First-principles data

HfZrMo4 (F-43m, No. 216) | r²SCAN | lightness (L*) 84 | a* value -1 | b* value 2 | CIELAB chroma C* 2
SrSn2As2 (R-3m, No. 166) | r2SCAN+rVV10 | centroid of the Sr-projected phonon DOS 111 1/cm | centroid of the Sn-projected phonon DOS 98 1/cm | centroid of the As-projected phonon DOS 142 1/cm
PbF2 (Fm-3m) | r2SCAN+rVV10 | cell volume per atom 17 Å³/atom [experimental value: volume 17.46 Å³/atom (diffraction)]
Zn6HfO8 (Fm-3m, No. 225) | r2SCAN+D3(BJ) | conduction-band effective mass 0.24 m_0